| formula | symmetry | case | functional | calculated band gap [eV] | lab value |
|---|---|---|---|---|---|
| Ag6V2O5(AsO4)2 | C2/c | - | hybrid DFT (HSE06) | 2.65 | - |
| cubic thallium strontium uranium oxide (Tl4SrU3O12) | Im-3m, cubic | - | hybrid DFT (HSE06) | 3.26 | - |
| orthorhombic barium bismuth fluoride (Ba3Bi2F) | Cmcm, orthorhombic | - | hybrid DFT (HSE06) | 0.00 | - |
| rock-salt NbC | Fm-3m | +2.25% uniaxial strain along [111] | DFT (LDA) | 0.00 | unstrained NbC (Fm-3m): band gap = 0 eV (a metal, no gap) |
| rhombohedral barium arsenide (Ba2As) | R3m, rhombohedral | - | r2SCAN+rVV10 | 0.00 | - |
| monoclinic sodium copper thorium sulfide (Na2Cu2ThS4) | C2/m, monoclinic | - | DFT (r2SCAN) | 1.23 | - |
| Al3Te2Se2 | C2/m | +0.75% biaxial strain in the (100) plane | DFT-PBEsol | 0.00 | - |
| rhombohedral AuSiAs | R3m, rhombohedral | uniaxially strained by -1.5% along [11-20] | hybrid DFT (HSE06) | 1.20 | - |
| tetragonal Sc-Au-Ag compound Sc2AuAg3 | P4mm, tetragonal | - | r2SCAN+SOC | 0.00 | - |
| HfZr3O8 | I-42m | - | hybrid DFT (HSE06) | 5.83 | - |
| monoclinic thallium scandium neptunium selenide (Tl2ScNpSe4) | P2/m, monoclinic | - | hybrid DFT (HSE06) | 1.18 | - |
| monoclinic K2Pd(NO3)4 | P2_1/c, monoclinic | - | hybrid DFT (HSE06) | 4.12 | - |
| trigonal cesium mercury fluoride (Cs3Hg2F9) | P-3m1, trigonal | - | hybrid DFT (HSE06) | 0.47 | - |
| monoclinic ZnAl2Se2S2 | C2, monoclinic | - | G0W0 with spin-orbit coupling | 4.20 | - |
| monoclinic rubidium lead cadmium selenide (Rb2PbCd2Se4) | C2/m, monoclinic | uniaxially strained by +3% along [010] | TASK | 2.61 | - |
| rhombohedral Mg-Co-Zn compound Mg2CoZn3 | R-3m, rhombohedral | [11-20]–[1-100] shear strain: +2.4% | DFT (r2SCAN) | 0.00 | - |